DFT results

compound & symmetry & case & theory & result & measured \\
\hline
La2GaGe2 & No. 127 & - & r2SCAN & density 6.41 g/cm³; cohesive energy 4.49 eV/atom; states at Fermi level 0.49 per eV per atom & - \\
Na3MnAgBi2 & No. 5 & - & r²SCAN+rVV10 & density 5.90 g/cm³; energy above competing phases 122 meV/atom; cohesive energy 2.38 eV/atom & - \\
CaC2-I & - & under 20 GPa pressure & r2SCAN & lattice constant a 3.559 Å; lattice constant c 6.114 Å; density 2.749 g/cm³; mean distance to the nearest neighbour 1.641 Å; shortest distance from Ca to its first shell of neighbours 2.435 Å; longest distance from Ca to its first shell of neighbours 2.592 Å & CaC2 (I4/mmm) at ambient pressure: a = 3.89, c = 6.38 Å; CaC2 (tetragonal, I4/mmm) at ambient pressure: density 2.2 g/cm³ \\
full-Heusler HfNi2Sn & Fm-3m & - & PBEsol & volume 14.8 Å³/atom & volume 15.19 Å³/atom (diffraction) \\
brucite MgH2O2 & P-3m1 & sheet, 1 layer & PBE+D3 & cleavage energy 0.88 J/m2 & - \\
ordered Nb0.5Ta0.5 & No. 221 & constrained to the NbW lattice & r2SCAN & calculated band gap 0.00 eV & - \\
Cu(OH)F & P212121 & - & HSE06 & calculated band gap 4.22 eV & - \\
Zr5Ge3 & P63/mcm & - & anisotropic Eliashberg theory in r²SCAN & superconducting temperature by anisotropic Eliashberg theory in r2SCAN 0.0 K & - \\